Computed values

Zr3InC (space group Pm-3m) by r2SCAN meta-GGA → volume per atom 19.1 A^3/atom
CeCr2Al20 (space group Fd-3m) by r2SCAN meta-GGA → Al 3p orbital occupancy per atom 2.1, centroid of the occupied Al 3p PDOS (E$_{F}$ = 0) -4.31 eV
tetragonal GaIrRhNb (space group I$\bar{4}$m2, #119) by r2SCAN meta-GGA → Fermi-level DOS projected onto Nb 4d orbitals (per eV per Nb atom) 0.45, Fermi-level DOS projected onto Rh 4d orbitals (per eV per Rh atom) 0.27, Fermi-level DOS projected onto Ir 5d orbitals (per eV per Ir atom) 0.19, Fermi-level DOS projected onto Ga 4s orbitals (per eV per Ga atom) 0.005, Fermi-level DOS projected onto Ga 4p orbitals (per eV per Ga atom) 0.11
triclinic ordered MgAl$_{1.5}$Ga$_{0.5}$S$_{2}$Se$_{2}$ (space group P1, #1) by DFT (PBEsol) → incompressibility 38 GPa
SrLiAs (space group P-6m2) by PET-OMat-S (machine-learned potential) → formation enthalpy -0.94 eV per atom
VRuRh4 (space group Cmmm) by r2SCAN meta-GGA → incompressibility 280 GPa
monoclinic tin niobate (space group C2/c, #15), Cl incorporated on the O sublattice (ClO), site (0.07, 0.08, 0.59), multiplicity 8, Wyckoff letter f by r²SCAN with HSE06 band edges (remark: further charges may be stable) → charge-state transition level (+/0) referenced to the VBM 2.09 eV
monoclinic NbZr$_{3}$Sb (space group C2/m, #12) by r2SCAN meta-GGA → ε$_{1}$ at 633 nm 0.52, imaginary part of the dielectric constant at a wavelength of 633 nm 27
NaCl-type calcium monotelluride by DFT-LDA → polycrystalline longitudinal sound velocity 4.199 km s⁻¹, polycrystalline shear wave velocity 2.453 km s⁻¹, θ$_{D}$^el 260.8 K
tetragonal Pd$_{6}$ScSb (space group P4/mmm, #123) by r2SCAN meta-GGA → density of states within about 0.2 eV of the Fermi energy 0.334 states/eV per atom
trigonal ordered PbMgS$_{0.5}$Se$_{1.5}$ (space group P3m1, #156), keeping the Pb$_{2}$Cd$_{2}$SSe$_{3}$ lattice by r2SCAN meta-GGA → m$_{e}$* 0.47 m₀
BeSnP2 (space group I-42d) by r2SCAN meta-GGA → mean linear thermal expansivity at 1000 K 7.4 ×10⁻⁶ K⁻¹, mean linear thermal expansivity at 1300 K 7.5 ×10⁻⁶ K⁻¹
a-Ge$_{39}$S$_{61}$ (at.%) by r²SCAN+rVV10 (remark: a learned potential made the glass; its conductivities tend to be high) → Cahill–Pohl κ$_{min}$ at 300 K 0.41 W/m·K, glass-limit thermal conductivity from Cahill's formula for T ≫ Θ$_{D}$ 0.42 W/m·K, P-wave velocity V$_{P}$ 3.12 km s⁻¹, shear wave velocity 1.77 km s⁻¹
tetragonal AgPt$_{6}$Zr (space group P4/mmm, #123), neutral Pt vacancy (VPt) (next to 4 Ag and 8 Pt), 32-atom host supercell, chemical potentials taken from the elemental phases by HSE06 hybrid DFT (remark: doubtful: it includes the strain energy of another functional's geometry) → formation enthalpy 1.59 eV
B20 iron monogermanide (space group P2$_{1}$3, #198) by r²SCAN+rVV10 → formation enthalpy 0.08 eV per atom
cubic zirconium oxide sulfide, N incorporated on the S sublattice (NS), in the growth environment that most promotes this defect by r²SCAN with HSE06 band edges → formation energy with the Fermi level at midgap 2.27 eV
trigonal WSc$_{2}$O$_{6}$ (space group P321, #150) by r2SCAN meta-GGA → electron–LO-phonon coupling constant α$_{e}$ 3.17, e⁻ polaron binding energy 276 meV, electron polaron mass 4.2 m₀, average ħω_LO 83 meV
orthorhombic NpNF (space group Pmmn, #59) by r2SCAN meta-GGA → net magnetization 0.81 T
Fe2VAl (space group Fm-3m) by r2SCAN meta-GGA → mean phonon frequency ⟨ω⟩ for Fe atoms 265 cm^-1, mean phonon frequency ⟨ω⟩ for V atoms 267 cm^-1, mean phonon frequency ⟨ω⟩ for Al atoms 364 cm^-1
monoclinic barium iridium trioxide (space group C2/m, #12) by r2SCAN meta-GGA (remark: the magnetic order is undecided) → net magnetization 0.00 μB per atom; vs measured: net moment 0.006 μB/atom (a weak ferromagnet's, saturated only at 20 T, at 5 K)
orthorhombic NiErSi$_{3}$ (space group Cmmm, #65) by r2SCAN meta-GGA → root-mean-square displacement of Er along one axis at 298 K 0.064 Å, root-mean-square displacement of Ni along one axis at 298 K 0.065 Å, root-mean-square displacement of Si along one axis at 298 K 0.077 Å
wolframite indium orthotantalate (space group P2/c, #13) by r2SCAN meta-GGA → VBM shift per unit temperature at 300 K excluding lattice expansion 0.45 meV/K, VBM ZPR (fixed lattice) 266 meV, valence band edge shift at 300 K (fixed lattice) 342 meV
ScGa7N8 (space group Cm), neutral Ga vacancy, Ga-rich by r2SCAN meta-GGA → formation enthalpy 7.30 eV
monoclinic C$_{14}$H$_{8}$S$_{2}$ (space group P2$_{1}$/c, #14), at a pressure of 4 GPa by HSE06+D3 → maximum first-shell bond length around sulfur 1.709 Å, volumetric change -18.23 %